DFT results

Formula, Space group, System, Theory, Remark, Result, measured
AgHfSi2O7, C2, -, DFT (r2SCAN), -, F_vib including zero-point energy at 50 K 82 meV atom⁻¹; F_vib including zero-point energy at 100 K 80 meV atom⁻¹; F_vib including zero-point energy at 200 K 70 meV atom⁻¹; F_vib including zero-point energy at 298 K 54 meV atom⁻¹; F_vib including zero-point energy at 600 K -28 meV atom⁻¹; F_vib including zero-point energy at 1000 K -189 meV atom⁻¹, -
double-layer Pb₂As₂Te₅, -, -, r2SCAN+rVV10, this method failed a lab check: work of separation, energy per unit area required to separate the layers 0.355 J m⁻², -
glassy Nb₀.₆₈Ti₀.₃₂O₂.₃₄, -, -, r2SCAN+rVV10, a learned potential made the glass; this method failed its lab check; its conductivities tend to be low, AF thermal conductivity at 300 K 0.867 W/m·K; 300 K thermal diffusivity 0.391 mm²/s, -
MnTlNa₂F₈, C2/m, -, r2SCAN+U shifted to the HSE06 gap, -, index of refraction at 15° to the a-axis for a wavelength of 589 nm 1.45; 589 nm refractive index for polarization 17° off the c-axis 1.53; nb(589 nm) 1.58, -
In₂S₃, R-3, -, DFT (r2SCAN), -, compression modulus 61 GPa, "In2S3 (I41/amd): bulk modulus 63 GPa (powder, high-pressure X-ray diffraction)"
"glassy silicon aluminum oxynitride (Al/(Si+Al) = 0.18, N/(N+O) = 0.67)", -, -, DFT (r2SCAN), a learned potential made the glass, static dielectric constant 8.095, -
ordered YTa₀.₅Nb₀.₅O₄, P2, -, DD-RSH-CAM, -, strong-absorption onset (α = 10 μm⁻¹) 6.914 eV; reflectance (589 nm) 11.22 %; 589 nm refractive index 2.007; extinction coefficient κ (λ = 589 nm) 0.000; 193 nm refractive index 2.486; extinction coefficient κ (λ = 193 nm) 0.001, -
VZr₂S₄Te₂, Cm, -, HSE06+D3(BJ), -, net magnetic moment μ 0.2 Bohr magnetons per atom, -
P, P-3m1, conduction electrons, r2SCAN + SOC, "The undoped crystal's own electrons and holes change the coefficient by 10 μV/K or more up to 10¹⁹ per cm³ at 600 K and up to 10²⁰ at 900 K, and the second set's often at heavier doping and lower temperature too. Those values hang on the gap, and on giving electrons and holes the same relaxation time. r2SCAN usually makes a gap too narrow. HSE06 gives these bands a gap of 0.81 eV", Seebeck coefficient at 600 K and a carrier concentration of 1e+18 cm⁻³ -195 μV K⁻¹; Seebeck coefficient at 600 K and a carrier concentration of 1e+19 cm⁻³ -349 μV K⁻¹; Seebeck coefficient at 600 K and a carrier concentration of 1e+20 cm⁻³ -239 μV K⁻¹; Seebeck coefficient at 600 K and a carrier concentration of 1e+21 cm⁻³ -101 μV K⁻¹, -
InSnSb, F-43m, on the lattice of InSnBi, PET-OMat-S (machine-learned potential), -, lowest zone-center optical phonon frequency (negative if imaginary) 51.46 cm-1, -
AgLi4NBr2, R-3m, on the lattice of NaLi4NBr2, MACE-MPA-0 (machine-learned potential), -, lowest zone-center optical phonon frequency (negative if imaginary) 36.28 cm-1, -
MgCu₂GeSe₄, I-42m, -, r2SCAN + SOC, "The undoped crystal's own electrons and holes change the coefficient by 10 μV/K or more up to 10¹⁸ per cm³ at 600 K and up to 10¹⁹ at 900 K, and the second set's often at heavier doping and lower temperature too. Those values, of which some even have their sign reversed, hang on the gap, and on giving electrons and holes the same relaxation time. r2SCAN usually makes a gap too narrow. HSE06 gives these bands a gap of 1.15 eV", electrical conductivity per relaxation time σ/τ of the undoped material at 300 K 0.00033 ×10¹⁸ per Ω m s; electrical conductivity per relaxation time σ/τ of the undoped material at 600 K 0.063 ×10¹⁸ per Ω m s; electrical conductivity per relaxation time σ/τ of the undoped material at 900 K 0.44 ×10¹⁸ per Ω m s, -